Simulation summary

Calculations on the 237Np Mössbauer effect in K₃Pb₂NpTe₆ in C2/m, monoclinic with r2SCAN+rVV10 yield a neptunium isomer shift referenced to NpAl₂ of 1 mm/s.
With r2SCAN, we obtain for La₂Mg₄RhCu in Amm2, orthorhombic an imaginary part of the dielectric constant due to interband transitions at 3 eV of 9.6 and an imaginary part of the dielectric constant due to interband transitions at 5 eV of 5.1.
With HSE06, we obtain for a thulium dopant on a silver site in Ag₂GaAlTe₄ in I-4, tetragonal (site 2a at 0 0 0) (remark: further charges may be stable; 4f levels left out) a charge-state transition level (2+/+) referenced to the VBM of 1.26 eV, a charge-state transition level (2+/+) under the CBM of 0.38 eV, a charge-state transition level (+/0) referenced to the VBM of 1.55 eV and a charge-state transition level (+/0) under the CBM of 0.09 eV.
Calculations on Pu₂MnSi₂ in C2/m, monoclinic with r2SCAN yield a main component Vzz of the EFG tensor at Mn of -1.26 ×10²¹ V/m², a quadrupole asymmetry parameter for manganese of 0.23, a Mn quadrupolar coupling constant CQ (absolute value) of 10.1 MHz and a highest pure quadrupole resonance frequency of manganese of 2.99 MHz.
As measured, MnB2 (P6/mmm) has a volume of 7.92 Å³/atom (diffraction). Calculations on AlB2-type MnB₂ in P6/mmm, hexagonal with PET-OMat-S (machine-learned potential) yield a V/N of 7.5 Å^3/atom.
Calculations on the (110) surface of rock-salt CaS in Fm-3m (ending in CaS over CaS) with r2SCAN yield a specific surface energy of 1.05 J m-2.
Calculations on CrMn₂Pt in I4/mmm, tetragonal with r2SCAN yield a magnetization M of 1.12 μB per atom.
Calculations on Pb₄CrSb₃O₁₃ in R3m, rhombohedral with HSE06 yield a largest magnitude of the magnetisation integrated over one Cr-centred atomic sphere of 2.49 Bohr magnetons.
Calculations on Mg₆Pb₂Si in Immm, orthorhombic with r2SCAN yield a shear modulus μ of 37 GPa and an E of 88 GPa.
With r2SCAN, we obtain for CdBeO₂ in Pca2₁, orthorhombic (no spin) an enthalpy of formation of -2.08 eV/atom.
Calculations on amorphous Al30Si30Y26P14 oxide with r2SCAN+rVV10 (remark: a learned potential made the glass) yield an average Born effective charge of Al of 2.74 e, an average Born effective charge of O of -1.80 e, an average Born effective charge of P of 3.52 e, an average Born effective charge of Si of 3.22 e and an average Born effective charge of Y of 3.62 e.
Calculations on Fe₃Ni₃Pt₂ in Pmmm, orthorhombic with r2SCAN yield an elastic stiffness constant C44 of 123 GPa, an elastic stiffness constant C55 of 125 GPa and an elastic stiffness constant C66 of 144 GPa.
Calculations on Sc₃CoSn in P6₃/mmc, hexagonal with r2SCAN yield a color coordinate L* of 78, an a* value of 1, a CIE 1976 b* coordinate of -2 and a chroma in the CIE L*a*b* colour space of 2.
Calculations on Sr₆Co₅O₁₅ in C2, monoclinic with r2SCAN+U yield a vib. free energy (50 K) of 64 meV atom⁻¹, a vib. free energy (100 K) of 62 meV atom⁻¹, a vib. free energy (200 K) of 53 meV atom⁻¹, a vib. free energy (298 K) of 36 meV atom⁻¹, a vib. free energy (600 K) of -53 meV atom⁻¹ and a vib. free energy (1000 K) of -226 meV atom⁻¹.
Calculations on the Mg₃Nb₂O₈ (110) surface in C2/m, monoclinic (terminated by half a layer of Mg, with O, O, Mg and Nb beneath) with r2SCAN yield a specific surface energy of 1.09 J m-2.
Calculations on NiMoO₃ in R-3, rhombohedral with r2SCAN yield a magnetization M of 0.20 μB per atom.